First-principles data

MnO₅PV [C2/c, No. 15] was studied in r²SCAN+rVV10, where its calculated band gap equals 0.26 eV.

Within PET-OMAD-S (machine-learned potential), matlockite-type ClFSr [P4/nmm, No. 129] is found to have a bulk modulus B of 53 GPa. When it is measured, the bulk modulus is 61 GPa.

Within PBEsol+SOC, LaRhSi₃ [I4mm, No. 107] is found to have a D(E) averaged from about 0.2 eV below to about 0.2 eV above EF of 0.355 states/eV per atom.

As₂BRb₃ [C2/c, No. 15] was studied in r²SCAN+rVV10, where its atomic volume equals 33.9 Å³ per atom. In experiments on As2BRb3 (C2/c), the volume is 34.62 Å³/atom (diffraction).

Within r²SCAN, CuO₂Pt [C2/m, No. 12] is found to have a calculated band gap of 0.00 eV.

CZSiS [Pmn2₁, No. 31] was studied in an optimally tuned hybrid with spin-orbit coupling, where its calculated band gap equals 2.98 eV. In experiments on it, the band gap is 3.04 eV (orthorhombic, wurtzite-derived).

Within r²SCAN+U, FeO [I-4m2] is found to have a ρ of 4.83 g/cm3. In experiments on FeO (wüstite, NaCl type, Fm-3m), the density is 5.7 g/cm³ (iron-deficient Fe1-xO).

CuNiO₂ [I4₁/amd, No. 141] was studied in r²SCAN, where its ρ equals 6.88 g/cm3, its decomposition energy (negative if stable) equals 83 meV atom⁻¹ and its cohesive energy equals 4.44 eV atom⁻¹.

rutile titanium(IV) oxide was studied in PBEsol, where its calculated minimum direct energy gap equals 1.808 eV. Measurements on it find a smallest direct gap of 3.2 eV (rutile).

Within r²SCAN, LuNa₃Sb₂ [Ibam, No. 72] is found to have a net spin moment of 0.00 Bohr magnetons per atom.

Co3Fe9O16 [P2/m] was studied in r²SCAN+U, where its maximum local moment m_max equals 3.96 Bohr magnetons, its saturation magnetic polarisation Js equals 0.51 T, its abs(P(EF)) equals 100 % and its E(lowest non-FM order) − E(FM) equals -197 meV per magnetic atom.

Within r²SCAN, Hf₅O₁₃Sc₂ [P1, No. 1] is found to have a ρ of 8.76 g/cm3 and a cohesive energy of 7.63 eV atom⁻¹.

Within r²SCAN, of the electrons alone, at long wavelengths, AsCaHZn [P3m1, No. 156] is found to have a refractive index of 3.041 and an optical birefringence of 0.271.

stannous iodide [P4₂/mmc, No. 131] was studied in HSE06, where its calculated band gap equals 1.83 eV. In experiments on SnI2 (C2/m), the band gap is 2.4 eV.

Be₄Cl₅H₃ [P2, No. 3] was studied in r²SCAN, where its net spin moment equals 0.00 Bohr magnetons per atom.

CuKSe [P4/nmm, No. 129] (NM calculation) was studied in r²SCAN, where its ρ equals 4.41 g/cm3 and its cohesive energy equals 3.15 eV atom⁻¹.